GW (G0W0@HSE06) run on tetragonal KN3 [I4/mcm, no. 140] finished: theoretical lowest direct bandgap = 7.779 eV
DFT-HSE06 run on 15R-ZnS, (0001) in-plane biaxial strain of +3% (remark: doubtful: a label or description may not fit the structure that was computed) finished: theoretical lowest direct bandgap = 3.162 eV; vs expt.: unstrained ZnS (β, F-43m): band gap 3.54 eV (300 K)
B1WC run on tetragonal YScIn2N4 [I-4m2, no. 119], ε_biax = +4.5% in the (001) plane, all other strains zero finished: theoretical lowest direct bandgap = 1.931 eV
r2SCAN+D3(BJ) run on trigonal Mg2Al2Se5 [P-3m1, no. 164], +3% [1-100]/[0001] shear strain finished: theoretical lowest direct bandgap = 1.876 eV
DFT (LDA) run on tetragonal Na2H4InO4F [P4/nmm, no. 129] finished: theoretical lowest direct bandgap = 3.127 eV
HISS run on trigonal TlGa3Al2Sb6 [P3m1, no. 156] finished: theoretical lowest direct bandgap = 0.476 eV, hole eff. mass (directional harmonic avg.) = 0.143 m0
DFT-HSE06 run on In5PAs4 [Imm2] finished: theoretical lowest direct bandgap = 0.549 eV
DFT-HSE06 run on orthorhombic CsLaCdTe3 [Cmcm, no. 63], uniaxial strain ε = +1.5% along [100] finished: theoretical lowest direct bandgap = 2.513 eV, elastic strain energy = 1.025 meV atom⁻¹, uniaxial stress (tension positive) = 0.559 GPa
DFT-PBEsol run on triclinic Cu2ZnSnS3Se [P1, no. 1] (remark: doubtful: the gap is so narrow that the bands may be crossed or inverted) finished: theoretical lowest direct bandgap = 0.056 eV
HSE06+D3 run on tetragonal CSe2 [P4_2/mnm, no. 136], +0.75% [110]/[001] shear strain finished: theoretical lowest direct bandgap = 3.264 eV, elastic strain energy = -0.144 meV atom⁻¹, shear stress = 0.010 GPa
vdW-DF3-opt1 run on coesite (SiO2), (010) in-plane biaxial strain of +1% finished: theoretical lowest direct bandgap = 5.726 eV; vs expt.: unstrained SiO2 (P42/mnm): optical gap 8.75 eV (single crystal, 290 K, optical absorption threshold)
LDA+SOC run on trigonal GaSb3N3As [P3m1, no. 156] (remark: doubtful: the gap is so narrow that the bands may be crossed or inverted) finished: theoretical lowest direct bandgap = 0.060 eV
DFT-HSE06 run on rhombohedral ordered In0.8Ga0.2As0.6Sb0.4 (11-20) [R3m, no. 160], 6.6-Å-thick slab finished: theoretical lowest direct bandgap = 1.086 eV
DFT-HSE06 run on rhombohedral In4Al3NP6 [R3m, no. 160] finished: theoretical lowest direct bandgap = 0.305 eV
PBEsol+D3(BJ) run on tetragonal ordered RbCl0.5Br0.5 [P4/mmm, no. 123], fixed Cs2ClBr cell finished: theoretical lowest direct bandgap = 4.387 eV
HSE06+D3(BJ) run on BiSb5Te9 [P3m1] finished: theoretical lowest direct bandgap = 0.473 eV
DFT-HSE06 run on orthorhombic CoAsS (010) [Pca2_1, no. 29], 5.5-Å-thick slab finished: theoretical lowest direct bandgap = 1.292 eV
vdW-DF2 run on triclinic ordered BaSn0.25Ge0.75O3 [P1, no. 1], (001) in-plane biaxial strain of -2% finished: theoretical lowest direct bandgap = 3.038 eV
rVV10 run on trigonal ordered GaSe0.625S0.375 [P3m1, no. 156] finished: theoretical lowest direct bandgap = 0.490 eV
GW (G0W0@HSE06) run on trigonal HfSnS4 [P3m1, no. 156] finished: theoretical lowest direct bandgap = 2.949 eV
PBEsol+D3(BJ) run on tetragonal ordered In0.25Ga0.5Al0.25P [P-42m, no. 111] finished: theoretical lowest direct bandgap = 1.333 eV
optB88-vdW run on Tl2ZrBr6 [C2/m], (110) surface, 11.9 Å film (remark: doubtful: the cells may differ in a second way, such as a distortion that only some of them made, so their differences needn't come from the stated change) finished: theoretical lowest direct bandgap = 2.642 eV
DSH run on monoclinic InSe [C2/m, no. 12], (100) in-plane biaxial strain of -0.75% finished: theoretical lowest direct bandgap = 2.252 eV; vs expt.: unstrained InSe (layered): smallest direct gap 1.42 eV (optical)
rev-vdW-DF2 run on C18H16N2O4 [P-1], -3% biaxial strain in the (100) plane finished: theoretical lowest direct bandgap = 2.676 eV